Computed values

HSE06 run on tetragonal gadolinium gallium oxide (Gd₃GaO) in P4̄m2, #115, in the Gd₃AlO lattice finished: calculated band gap = 0.00 eV
GW (G0W0@r²SCAN) run on rhombohedral Ag₃NSeO₃ in R3c, #161, start: r²SCAN finished: calculated band gap = 2.10 eV
HSE06 run on monoclinic KNaLi₂Be₄P₄ in C2/m, #12 finished: calculated band gap = 1.96 eV
HSE06 run on tetragonal manganese zinc telluride (MnZn₃Te₄) in P4̄2m, #111, (110) biaxial strain, ε∥ = +1.6%, ε⊥ = 0 finished: calculated band gap = 2.06 eV
r²SCAN+rVV10 run on orthorhombic francium copper protactinium selenide (FrCuPaSe₃) in Cmcm, #63 finished: calculated band gap = 0.78 eV
HSE06 run on ilmenite-type LiNbO₃ finished: calculated band gap = 5.50 eV [measured: LiNbO3 (R3c): band gap 4.0 eV (approximate)]
r²SCAN run on monoclinic intermetallic VMo₃Rh₆ in P2₁/m, #11 finished: calculated band gap = 0.00 eV
r²SCAN run on trigonal RaFeIO₆ in P312, #149 finished: calculated band gap = 1.49 eV
HSE06 run on monoclinic CeO(SeO₄) in C2/c, #15 finished: calculated band gap = 3.77 eV
PBEsol+SOC run on orthorhombic aluminum sulfide (AlS) in Pnnm, #58 finished: calculated band gap = 1.71 eV
HSE06 run on orthorhombic palladium hafnium silicide (Pd₂HfSi) in Cmcm, #63 finished: calculated band gap = 0.00 eV
r²SCAN run on monoclinic Mg₃SeTe₂ in Cm, #8 finished: calculated band gap = 2.77 eV
HSE06 run on β-MoSi₂ finished: calculated band gap = 0.54 eV
GW (G0W0@r²SCAN) run on tetragonal zinc tin oxide (ZnSnO₂) in I4mm, #107 finished: calculated band gap = 2.34 eV
HSE06 run on trigonal Ac₂HgO₂S₂ in P3̄m1, #164 finished: calculated band gap = 2.88 eV
HSE06 run on triclinic C₁₅H₈Br₂O₃ in P1̄, #2 finished: calculated band gap = 3.02 eV
GW (G0W0@r²SCAN) run on rhombohedral scandium hydride (ScH₃) in R3̄c, #167 finished: calculated band gap = 2.97 eV
DD-r²SCANH with spin-orbit coupling run on RbAgO in I4/mmm finished: calculated band gap = 3.97 eV
vdW-DF-C09 run on Mo2RhAl in Pmmm finished: calculated band gap = 0.00 eV
RPBE run on LiLuF4 in I41/a finished: calculated band gap = 7.49 eV [measured: band gap 11.0 eV (scheelite)]
HSE06 run on monoclinic lithium silver iridium fluoride (LiAg₂IrF₈) in P2/m, #10 finished: calculated band gap = 0.63 eV
HSE06 run on tetragonal Cs₂Na(NH₂)₃ in P4₂/m, #84 finished: calculated band gap = 3.06 eV
HSE06 run on tetragonal iron aluminum germanide (FeAlGe) in I4mm, #107 finished: calculated band gap = 0.00 eV
r²SCAN run on monoclinic YOF in P2₁/c, #14 finished: calculated band gap = 5.61 eV [measured: YOF (R-3m): band gap 7.2 eV (powder)]